Formula; Symmetry; Case; Functional; Volume [Å³/atom]; experimental value
Sr-Tl compound SrTl3; #221; -; DFT-r2SCAN; 30.3; -
PbS; Pm-3m; -; DFT (LDA); 22.3; PbS (Fm-3m): volume 26.15 Å³/atom (diffraction)
InB3P4; #8; -; OFR2; 14.7; -
Se; #67; at 1.5 GPa; optB88-vdW; 28.3; Se (P21/c) at ambient pressure: volume 29.81 Å³/atom (299 K, diffraction)
Ca-In compound Ca2In; #194; -; DFT-r2SCAN; 31.7; Ca2In (Pnma): volume 32.53 Å³/atom (diffraction)
Mn-Ir compound MnIr2; #71; -; DFT-r2SCAN; 13.8; -
HfN (hafnium nitride); #189; under biaxial strain of +1.5% in the (0001) plane; SevenNet-l3i5 (machine-learned potential); 13.2; unstrained HfN (Fm-3m): volume 11.53 Å³/atom (diffraction)
Ce3ZrO8 (cerium zirconium oxide); #221; -; DFT-r2SCAN; 12.8; -
TiVGeN; #164; -; DFT-r2SCAN; 12.3; -
2H-NbSe2; -; -; r2SCAN+rVV10; 22.6; volume 21.44 Å³/atom (diffraction)
BGa3P3Sb; #156; -; DFT-r2SCAN; 19.9; -
NpRu2Si2; I4/mmm; -; DFT (LDA); 15.7; volume 16.33 Å³/atom (diffraction)